Computed values

Q: What does GGA-PBEsol give for LiVC2O6 (R-3)?
A: The V/N is 9.1 Å³/atom.

Task: estimate the r2SCAN+rVV10 result for LaB2O4Cl (P-1).
Answer: V/N 13.3 Å³/atom
In the lab, it shows a volume of 13.53 Å³/atom (diffraction).

Q: What does r²SCAN give for Rh3InSnSe2 (R-3m)?
A: The V/N is 18.8 Å³/atom.

Q: What does r2SCAN+rVV10 give for SbI5F6 (P-1)?
A: The V/N is 25.7 Å³/atom.
In experiments on it, the volume is 27.74 Å³/atom (diffraction).

Q: What does r2SCAN+D3(BJ) give for LuScTe2BrCl (Pmm2) (-1.5% biaxial strain in the (001) plane)?
A: The V/N is 30.3 Å³/atom.

Q: What does SCAN+rVV10 give for gamma titanium aluminide (uniaxial strain ∥ [001]: +1%)?
A: The V/N is 16.0 Å³/atom.

Task: estimate the r2SCAN+U result for Na4CuMo3O12 (P-1).
Answer: V/N 14.2 Å³/atom
As measured, it has a volume of 14.29 Å³/atom (diffraction).

Q: What does r²SCAN give for Ag2HgSiTe2S2 (C2)?
A: The V/N is 26.4 Å³/atom.

Q: What does r²SCAN give for MoFeP (P-62m)?
A: The V/N is 12.2 Å³/atom.

Q: What does HSE give for ytterbium monoselenide (Pm-3m)?
A: The V/N is 24.4 Å³/atom.
As measured, YbSe (Fm-3m) has a volume of 26.09 Å³/atom (diffraction).

Task: estimate the rev-vdW-DF2 result for C3N (Cmmm).
Answer: V/N 12.5 Å³/atom

Q: What does r2SCAN+rVV10 give for MoCoPd3P5 (P2_1)?
A: The V/N is 14.7 Å³/atom.

Q: What does r²SCAN give for AgTlMnTe2 (F222)?
A: The V/N is 29.2 Å³/atom.

Q: What does r²SCAN give for tin dioxide (I-4)?
A: The V/N is 23.3 Å³/atom.
When SnO2 (P42/mnm) is measured, the volume is 11.92 Å³/atom (diffraction).

Task: estimate the MACE-MPA-0 (machine-learned potential) result for Nb4WCr3N4 (Amm2) (uniaxial strain ∥ [100]: +0.5%).
Answer: V/N 11.6 Å³/atom

Task: estimate the r²SCAN result for La2Ce2O7 (Fd-3m).
Answer: V/N 15.9 Å³/atom